compound	space group	system	measured	method	remark	result
Li2ScRhO4	No. 10	-	-	GGA-PBEsol	-	hole conductivity effective mass (directional harmonic mean) 1.957 mₑ; Hill shear modulus 63.89 GPa; VRH Young's modulus 163.6 GPa; ν_H 0.281; longitudinal wave velocity of the polycrystalline aggregate 6.503 km/s
NbNi12Sn3	No. 123	-	-	r²SCAN	-	nearest-neighbour bond length d(Nb–Ni) 2.54 Å; minimum Ni–Ni interatomic distance 2.54 Å; nearest-neighbour bond length d(Ni–Sn) 2.59 Å
Hf4GeC2S	P-6m2	neutral Hf interstitial, 32-atom cell	-	rMS-RPBEl	-	electronic DOS in a window of about ±0.4 eV centered on the Fermi energy 0.342 states/eV per atom
Ba2MgIr2Ga	Ibam	-	-	r²SCAN	-	theoretical E_gap with SO coupling 0.00 eV
RbAg2F4	No. 15	-	-	r2SCAN shifted to the HSE06 gap	-	RI (long-wavelength limit) 1.94; high-frequency dielectric constant 3.76; n at 589 nm 1.20; birefringence in the long-wavelength limit 0.435; refractive-index anisotropy at 589 nm 0.630; photon energy at which the direct absorption coefficient reaches 1 μm⁻¹ 1.77 eV
W3Mo2Te6S4	No. 1	-	-	r²SCAN	-	static relative permittivity 12.6
C22H22MnN8O6S2	No. 2	-	-	r2SCAN+rVV10	-	shear modulus 6.2 GPa; E 16.1 GPa; Poisson ratio 0.30; ρ 1.61 g cm⁻³; bulk modulus −V(∂P/∂V) 11.5 GPa; A_U 2.8
C7H5CuN5O3	No. 2	-	-	r2SCAN+rVV10	-	bulk modulus K 19 GPa
MgNb2Ru5B2	No. 127	-	-	r²SCAN	-	Im ε_inter at ħω = 0.5 eV 50; Im ε_inter at ħω = 0.75 eV 30; Im ε_inter at ħω = 1 eV 27; Im ε_inter at ħω = 1.25 eV 24; Im ε_inter at ħω = 1.5 eV 22; Im ε_inter at ħω = 2 eV 31
AgCd2GaS4	Pmn21	-4.5% biaxial strain in the (001) plane, other dimensions held	unstrained AgCd2GaS4 (orthorhombic, Pmn21): optical gap = 2.15 eV (300 K)	TASK	-	theoretical E_g 2.61 eV
Ca2Ag4GaAl3	No. 115	-	-	r²SCAN	-	number of electrons in occupied 4d states per Ag atom 9.7; mean energy of the filled silver 4d states measured from the Fermi level -5.56 eV; number of electrons in occupied 4s states per Ga atom 1.3; mean energy of the filled gallium 4s states measured from the Fermi level -6.29 eV; number of electrons in occupied 4p states per Ga atom 2.6; mean energy of the filled gallium 4p states measured from the Fermi level -2.78 eV
MnCr2F8	I-42m	-	-	r2SCAN+U	-	m_e* (DOS) 4.4 mₑ; 300 K effective density of conduction-band states N_C 2.3e+20 cm⁻³; ΔE to next CB (same spin) 0.32 eV; exchange splitting between the conduction band minima of the two spin channels 1.28 eV; m_h* 7.8 mₑ; hole DOS effective mass 9.5 mₑ
KMg2ReN4	No. 31	-	-	r²SCAN	-	E_above_hull 0.0 meV atom⁻¹; E_coh 4.57 eV atom⁻¹; ρ 4.68 g cm⁻³; E_form (SOC) -0.695 eV atom⁻¹
ordered W0.5Mo0.5S2	No. 35	rhenium substitutional on tungsten (ReW), under the most favorable growth conditions for the defect	-	r2SCAN+rVV10 with HSE06 band edges	further charges may be stable	defect formation energy at mid-gap 0.70 eV
LaBi (lanthanum bismuthide)	No. 225	holes	-	r2SCAN+SOC	The undoped crystal's own electrons and holes change the coefficient by 10 μV/K or more up to 10²⁰ per cm³ at 300 K, up to 10²⁰ at 600 K and up to 10²¹ at 900 K, and the second set's often at heavier doping and lower temperature too. Those values, of which some even have their sign reversed, hang on the overlap, and on giving electrons and holes the same relaxation time. r2SCAN can close a real gap. HSE06 gives these bands no gap	S at carrier concentration 1e+18 cm⁻³ and T = 600 K -17 μV K⁻¹; S at carrier concentration 1e+19 cm⁻³ and T = 600 K -17 μV K⁻¹; S at carrier concentration 1e+20 cm⁻³ and T = 600 K -13 μV K⁻¹; S at carrier concentration 1e+21 cm⁻³ and T = 600 K 50 μV K⁻¹
KAcSiS4	No. 11	-	-	r2SCAN+rVV10	-	theoretical E_g 3.27 eV
Li5Ca3GeN5	No. 1	-	-	r²SCAN	-	ρ 2.76 g cm⁻³; formation energy with respect to competing phases 60 meV atom⁻¹; E_coh 3.69 eV atom⁻¹
BaY2S4	Pnma	-	-	r2SCAN+rVV10	-	average Ba Bader charge 1.48 e; average Y Bader charge 2.04 e; average S Bader charge -1.39 e
Ba2Ti3S8	C2/m	-	-	r2SCAN+rVV10	-	average Ba Bader charge 1.50 e; average Ti Bader charge 1.90 e; average S Bader charge -1.09 e
La2ZnPtO6	No. 148	-	-	r²SCAN	-	pressure coefficient of the band gap dE_g/dP 20.9 meV/GPa; theoretical volume deformation potential of the band gap a_V -3.56 eV; theoretical dE_g^dir/d ln V -3.56 eV; bulk modulus −V(∂P/∂V) 170 GPa
MnPd2Cu	No. 139	-	-	r²SCAN	-	density of states at the Fermi level 0.35 per eV per atom
Ba2Zn2P2O	No. 12	-	-	r²SCAN	-	one-dimensional rms displacement of Ba atoms at 0 K 0.040 Å; one-dimensional rms displacement of Zn atoms at 0 K 0.046 Å; one-dimensional rms displacement of P atoms at 0 K 0.052 Å; one-dimensional rms displacement of O atoms at 0 K 0.065 Å
YbNiGe2	No. 71	-	-	r²SCAN	-	theoretical E_gap with SO coupling 0.00 eV
BaAgScS3	No. 11	-	-	r2SCAN shifted to the HSE06 gap	-	theoretical offset of the absorption onset above the band gap 0.82 eV; photon energy at which the direct absorption coefficient reaches 10 μm⁻¹ 3.35 eV; α at 589 nm (direct transitions only) 0.29 per μm; ideal solar cell efficiency for a 0.5 μm thick absorber with direct absorption only 10.5 %
CaNiIr2Ga4	No. 166	-	-	r²SCAN	-	reflectivity (450 nm) 47 %; reflectivity (550 nm) 56 %; reflectivity (633 nm) 60 %; reflectivity (650 nm) 59 %
gamma-eucryptite (LiAlSiO4)	-	-	volume = 11.67 Å³/atom (diffraction)	r²SCAN	-	average volume per atom 11.5 A^3/atom
C16H22Br6F2P2Sn	P-1	-	-	DD-PBE0	-	theoretical lowest direct band-gap energy E_dir 3.726 eV
Y2ZnO4	No. 12	nitrogen substitutional on oxygen (NO), Wyckoff position 4i (0.25, 0, 0.37)	-	r2SCAN with HSE06 band edges	-	ZPL (e⁻ capture at q = 0) 2.90 eV
face-centered cubic Rh (100) deposited on NaCl-type TmN (100)	-	-	-	r2SCAN+rVV10 with HSE06 band edges	this method failed a lab check: a barrier's change between two metals on one substrate; 4f levels left out	Φ_Bn 0.22 eV; Φ_Bp 0.72 eV
MnPd7As2	No. 139	-	-	r²SCAN	-	formation energy -0.41 eV atom⁻¹
Sc2SnTe4	No. 12	-	-	r2SCAN+rVV10	-	Te rms displacement from equilibrium along a, ⟨u_a²⟩^(1/2), at 298 K 0.113 Å; rms displacement of Te along the b axis at 298 K 0.102 Å; Te c-axis RMS displacement at 298 K 0.105 Å
C21H14IN	P-1	-	-	r2SCAN+rVV10	-	number of electrons in occupied 5p states per I atom 4.9; occupied I 5p band center relative to the valence band maximum -1.62 eV